{"compound": "L10 iron palladium", "method": "vdW-DF-cx", "volume [Å³ per atom]": 13.2}
{"compound": "AsPbPd5", "space_group": "P4/mmm", "system": "-2.4% biaxial strain in the (001) plane", "method": "PBEsol", "volume [Å³ per atom]": 16.1}
{"compound": "Nb3O6Ti", "space_group": "R-3", "method": "r2SCAN+U", "volume [Å³ per atom]": 13.1}
{"compound": "Kr", "space_group": "P63/mmc", "system": "at 4 GPa", "method": "r2SCAN+D3(BJ)", "volume [Å³ per atom]": 32.1}
{"compound": "Ce3Pt4", "space_group": "R-3", "system": "no spin", "method": "r²SCAN", "volume [Å³ per atom]": 21.5}
{"compound": "Ag2Nb3", "space_group": "P6_3/mmc", "method": "MS0", "volume [Å³ per atom]": 20.0}
{"compound": "Ge2Mo5Zr", "space_group": "P-4m2", "method": "MS-B86bl", "volume [Å³ per atom]": 15.7}
{"compound": "Li3MnS8U3", "space_group": "R-3m", "method": "r²SCAN", "volume [Å³ per atom]": 21.7}
{"compound": "Ca3TlN", "space_group": "Pm-3m", "method": "r²SCAN", "volume [Å³ per atom]": 23.8}
{"compound": "Ga4N2AsSb", "space_group": "Pmm2", "method": "PBEsol", "volume [Å³ per atom]": 18.0}
{"compound": "ZrTiV4Mo6", "space_group": "C2/m", "method": "PBEsol", "volume [Å³ per atom]": 14.8}
{"compound": "Br2DyErO2", "space_group": "P4mm", "method": "r2SCAN+rVV10", "volume [Å³ per atom]": 19.8}
{"compound": "BiCuMg30O32", "space_group": "P4/mmm", "method": "r²SCAN", "volume [Å³ per atom]": 9.6}
{"compound": "antiferroelectric orthorhombic sodium niobate", "space_group": "Pbcm", "method": "r2SCAN+D3", "volume [Å³ per atom]": 11.7, "experiment": "volume = 11.92 Å³/atom (diffraction)"}
{"compound": "Sr2MgSbO6", "space_group": "Fm-3m", "method": "r²SCAN", "volume [Å³ per atom]": 12.8}
{"compound": "Al4BaO8Sr", "space_group": "P-31m", "method": "r²SCAN", "volume [Å³ per atom]": 13.6}
{"compound": "Ni7Zr2", "space_group": "C2/m", "method": "EAM (force field)", "volume [Å³ per atom]": 12.4, "experiment": "volume = 12.76 Å³/atom (diffraction)"}
{"compound": "CrTe4V", "space_group": "Pnma", "method": "r2SCAN+rVV10", "volume [Å³ per atom]": 26.1}
{"compound": "CF3NaO3S", "space_group": "R-3", "method": "r2SCAN+rVV10", "volume [Å³ per atom]": 13.5}
{"compound": "Al2BaBi2O7", "space_group": "R32", "system": "+0.75% biaxial strain in the (0001) plane", "method": "MACE-MPA-0 (machine-learned potential)", "volume [Å³ per atom]": 18.9}
{"compound": "CuTlS2", "space_group": "P-4m2", "method": "vdW-DF2", "volume [Å³ per atom]": 26.0, "experiment": "CuTlS2 (I-42d): volume = 21.87 Å³/atom (diffraction)"}
{"compound": "Mn4MoTi", "space_group": "F-43m", "system": "-0.8% biaxial strain in the (001) plane", "method": "r²SCAN", "volume [Å³ per atom]": 12.2}
{"compound": "Li2STe3Tl2", "space_group": "C2", "system": "+1% biaxial strain in the (001) plane", "method": "rev-vdW-DF2", "volume [Å³ per atom]": 32.0}
{"compound": "InMoNbO7", "space_group": "P2_1/m", "method": "r2SCAN+rVV10", "volume [Å³ per atom]": 13.0}
{"compound": "Ag2CuAsS4", "space_group": "C2", "method": "HSE06", "volume [Å³ per atom]": 21.2}
{"compound": "Cu4Ge2Y3", "space_group": "P-62m", "method": "r²SCAN", "volume [Å³ per atom]": 18.3}
{"compound": "Ba10O19Rb2Si4", "space_group": "P4/m", "method": "r²SCAN", "volume [Å³ per atom]": 17.3}
{"compound": "FeGa3La", "space_group": "Pm-3m", "method": "r²SCAN", "volume [Å³ per atom]": 19.7}
{"compound": "Cl4HgSr", "space_group": "I4_1/a", "method": "r²SCAN", "volume [Å³ per atom]": 27.7}
{"compound": "Mg6ScY", "space_group": "P4/mmm", "method": "r²SCAN", "volume [Å³ per atom]": 23.5}
{"compound": "Ru2S3Se", "space_group": "P2_1", "method": "r²SCAN", "volume [Å³ per atom]": 15.6}
{"compound": "Al4P3Sb", "space_group": "I-42m", "method": "r²SCAN", "volume [Å³ per atom]": 22.4}